[HSE06 hybrid DFT] BiSbTe₃ (space group P2/m, #10), two-dimensional structure, thickness of 3 layers: surface ionization potential (IP) = 4.9 eV
[HSEsol] BiSbSeTe₂ (space group R3m, #160), two-dimensional structure, thickness 1 layer (remark: doubtful): surface ionization potential (IP) = 5.4 eV
[DFT (PBEsol)] ordered Si₀.₅Ge₀.₂₅Sn₀.₂₅ (space group P3m1, #156), (11-20) face, H-passivated thin film, t = 8.1 Å: surface ionization potential (IP) = 4.7 eV
[r2SCAN meta-GGA] α-NaAlO2 (space group R-3m), (11-20) surface, 8.6 Å film: surface ionization potential (IP) = 5.2 eV
[HSE06 hybrid DFT] InTaS2Se2 (space group Pm), sheet, 1 layer (remark: doubtful): surface ionization potential (IP) = 6.1 eV
[DFT (PBE)] TiS₂ (titanium disulphide) (space group Pca2₁, #29), (110) face, thickness t = 12.7 Å: surface ionization potential (IP) = 5.5 eV
[SCAN] ordered In₀.₅Ga₀.₅N (space group Cm, #8), (010) face, thickness t = 5.0 Å: surface ionization potential (IP) = 5.6 eV
[DFT (PBE)] PtS2, sheet, two layers, parallel, S over S: ionization potential (IP) = 6.0 eV
[DFT (PBE)] cuprite red copper oxide, (111) face, thickness t = 9.8 Å: surface ionization potential (IP) = 4.8 eV; vs lab value: surface ionisation energy 5.78 eV ((111) face, 90 K, 6 eV laser photoemission)
[DFT (PBEsol)] emplectite (CuBiS₂), (100) face, thickness t = 9.2 Å: surface ionization potential (IP) = 4.4 eV
[DFT-LDA] YTeF (space group P4/nmm, #129), (100) face, thickness t = 10.1 Å: surface ionization potential (IP) = 4.6 eV
[WC] Bi₂S₃ (bismuth sulphide), two-dimensional structure, both in-plane lattice constants changed by +1%: ionization potential (IP) = 6.7 eV
[PBE0@PBE] GeTe (germanium(II) telluride), film with its surfaces parallel to the (11-20) planes, slab thickness of about 10 Å: ionization potential (IP) = 5.2 eV
[r²SCAN+rVV10] CuPt-ordered Ga₀.₅Al₀.₅As, (11-20) face, thickness t = 6.0 Å: surface ionization potential (IP) = 5.5 eV
[PBEsol+U] Zn₃S₂Se (space group Imm2, #44), (010) face, thickness t = 11.6 Å: surface ionization potential (IP) = 6.0 eV
[PBE0@PBE] wurtzite cadmium(II) telluride, (11-20) face, thickness t = 9.2 Å: surface ionization potential (IP) = 6.2 eV; vs lab value: CdTe (F-43m): surface ionisation energy 5.8 eV
[r2SCAN meta-GGA] ilmenite NaBiO3 (space group R-3), (11-20) surface, 8.4 Å film: surface ionization potential (IP) = 7.2 eV
[DFT (PBEsol)] PdSeS (space group P2₁/c, #14), (010) face, thickness t = 5.8 Å: surface ionization potential (IP) = 5.2 eV
[r2SCAN meta-GGA] Al₂GaB₃N₃P₃ (space group P31m, #157), (10-10) face, thickness t = 14.3 Å: surface ionization potential (IP) = 5.0 eV
[r²SCAN+rVV10] NaZn3AlS5 (space group Cmc21), (010) surface: surface ionization potential (IP) = 4.0 eV
[DFT-LDA] InGaSSe, two-dimensional structure, 2L, parallel, top-layer Se over bottom-layer S (remark: doubtful): ionization potential (IP) = 5.9 eV
[r²SCAN+rVV10] SrSnS₃ (space group Pnma, #62), (001) face: surface ionization potential (IP) = 6.6 eV
[DFT (PBE)] β-trisilicon tetranitride (space group P6₃/m, #176), (0001) face, thickness t = 7.3 Å: surface ionization potential (IP) = 5.8 eV
[DFT (PBE)] AlAs (aluminium arsenide), film with its surfaces parallel to the (110) planes, around 14 angstroms thick, outermost arsenic swapped out for phosphorus: ionization potential (IP) = 5.4 eV
[r2SCAN meta-GGA] InGa₂As₃ (space group I-4m2, #119), (100) face, thickness t = 4.2 Å: surface ionization potential (IP) = 5.3 eV
[DFT (PBE)] HgMg₂SeTe₂ (space group Imm2, #44), (100) face, thickness t = 9.0 Å: surface ionization potential (IP) = 5.5 eV
[DFT (PBE)] Ge5Si (space group Imm2), (010) surface, 18.0 Å film, hydrogen-capped: surface ionization potential (IP) = 4.4 eV
[DFT-LDA] ordered Na₀.₅Li₀.₅S (space group C2/m, #12), (010) face, thickness t = 6.9 Å: surface ionization potential (IP) = 4.5 eV
[DFT (PBE)] ordered In₀.₆Ga₀.₄P (space group I-4m2, #119), (100) face, thickness t = 6.1 Å: surface ionization potential (IP) = 5.2 eV
[rVV10] ordered W₀.₅Mo₀.₅O₃ (space group Pm, #6), two-dimensional structure, thickness 1 layer (remark: doubtful): surface ionization potential (IP) = 8.8 eV
[DFT-LDA] PtPBr (space group P3m1, #156), two-dimensional structure, thickness of 2 layers (remark: doubtful): surface ionization potential (IP) = 5.4 eV
[HSE06 hybrid DFT] CrCl₃ (chromic chloride), two-dimensional structure, both in-plane lattice constants changed by +1.5%: ionization potential (IP) = 8.3 eV